Computed values

r2SCAN gives Th3Ni4Sb4 (#121) a ΔEf of -0.68 eV/atom.
HSE06+D3 gives UTeO6 (#14) a ΔEf of -1.99 eV/atom.
MACE-MPA-0 (machine-learned potential) gives ordered Cd0.5Zn0.5Se0.5Te0.5 (#156) a ΔEf of -0.58 eV/atom.
TPSS predicts that YLuV2O8 (#119) has a calculated electronic band gap of 3.03 eV.
GW (G₀W₀@LDA) gives B1 RbI a calculated lowest direct bandgap of 5.982 eV. In the lab, it shows an optical gap of 5.7 eV (lowest absorption peak).
HSE06, with the vacuum from r2SCAN gives a (10-10)-oriented 2H-AuAlO2 surface (against: TiO2) a surface ionisation energy calculated with HSE06 of 5.51 eV and a surface electron affinity (EA) from the HSE06 hybrid functional of 3.73 eV.
r2SCAN gives GdPtBe (Pnma) a ΔEf of -0.83 eV/atom.
optB86b-vdW predicts that IrI2F2 (#65) has an average volume per atom of 20.3 A^3/atom.
r2SCAN+D4 predicts that ZrPI (#59) has a net magnetic moment μ of 0.00 μB per atom.
r2SCAN predicts that TlAu2VO4 (#114) has a density ρ of 7.97 g/cc, an energy relative to competing phases of 61 meV atom⁻¹ and a cohesive energy Ec of 4.42 eV/atom.
a fit to the RPA's screening (on r2SCAN's bands) gives GeAs2 (#62) a range-separation parameter of 1.20 Å⁻¹.
rSCAN gives wurtzite AlAs a calculated electronic band gap of 2.10 eV. As measured, AlAs (F-43m) has a band gap of 2.16 eV (approximate).